Computed values

crystal & space group & system & measured & method & result \\
\hline
tetragonal Pb2F2ClBr & P4mm, #99 & - & - & WC & harmonic mean of the directional hole effective masses 1.173 m_0 \\
orthorhombic KZr2Te6 & Amm2, #38 & - & - & r²SCAN+rVV10 & electronic density of states at the Fermi level N(EF) 0.13 per eV per atom \\
Hf4ZrN5 & I4/m & - & - & r2SCAN meta-GGA & E_form -1.9 eV/atom \\
rhombohedral Ta3MoSeS7 & R3m, #160 & - & - & r²SCAN+rVV10 & rigidity modulus 33.6 GPa; Young's modulus (Y) 83.6 GPa; Poisson ratio 0.24; crystal density 6.69 g/cm^3; bulk modulus B 39.6 GPa; elastic anisotropy (universal index) 5.2 \\
rhombohedral Tl3USb3S8 & R-3m, #166 & - & - & r²SCAN+rVV10 & distance to the convex hull 52 meV atom⁻¹; crystal binding energy relative to isolated atoms 3.71 eV/atom; crystal density 6.00 g/cm^3; formation energy per atom including spin-orbit coupling -0.607 eV/atom \\
orthorhombic La2IrCuSn4 & Amm2, #38 & - & - & r2SCAN meta-GGA & La 5d orbital occupancy per atom 2.1; EF-referenced center of mass of the occupied La 5d partial DOS -2.24 eV; La 4f orbital occupancy per atom 0.2; EF-referenced center of mass of the occupied La 4f partial DOS -1.49 eV; Ir 5d orbital occupancy per atom 8.2; EF-referenced center of mass of the occupied Ir 5d partial DOS -2.62 eV \\
tetragonal Ru2Cu3 & I4/mmm, #139 & - & - & DFT (PBEsol) & compression modulus 226 GPa \\
monoclinic manganese metasilicate & C2/c, #15 & - & - & r²SCAN+U & hole effective mass along the b axis 15 m_0; hole effective mass mh* at 17° from [100] 19 m_0; hole effective mass mh* at 17° from the (001) normal 35 m_0 \\
orthorhombic Sc2Mn4Si5 & Ibam, #72 & - & - & r2SCAN meta-GGA & free-carrier plasma frequency 1.01 eV; root mean square (RMS) electron velocity on the Fermi surface 1.39 ×10⁵ m/s; λ × ρ0 72.7 ×10⁻¹⁶ Ω m²; minimum plasma energy ħω_p 0.75 eV; largest principal plasma frequency 1.21 eV; figure of merit ρλ along the optimal transport axis 53.2 ×10⁻¹⁶ Ω m² \\
trigonal SrTiIrO6 & P312, #149 & temperature: 600 K & - & r2SCAN meta-GGA & median heat-carrier MFP 7.9 nm; thermal-conductivity-weighted median phonon group velocity 2.4 km/s; median τph (heat carriers) 3.2 ps \\
tetragonal Fe3Ni12Pt & P4/mmm, #123 & - & - & r2SCAN meta-GGA & Fermi-level density of states g(EF) in the presence of SOC 0.76 per eV per atom; cohesive energy per atom with spin-orbit coupling (SOC) 4.72 eV/atom \\
K2AgSb & Cmcm & - & K2AgSb (C2221): volume 33.97 Å³/atom (diffraction) & r2SCAN meta-GGA & V/N 34 Å3/atom \\
CrTi2Te6 & C2/m & - & - & r²SCAN+rVV10 & logarithmic derivative of the magnetic moment with respect to volume 0.30; bulk modulus B 30.9 GPa \\
GeAs2Te4 & R-3m & Ge 3d5/2 core level & - & HSE06 hybrid DFT & VBM-referenced binding energy (BE) 29.21 eV \\
monoclinic Y2Ag3ScTe6 & C2/m, #12 & - & - & r²SCAN+rVV10 & rigidity modulus 11.6 GPa; Young's modulus (Y) 32.4 GPa; Poisson ratio 0.39; crystal density 6.50 g/cm^3; bulk modulus B 50.1 GPa; elastic anisotropy (universal index) 6.1 \\
LaNiSi3 & I4mm & - & - & r2SCAN meta-GGA & V/N 17 Å3/atom \\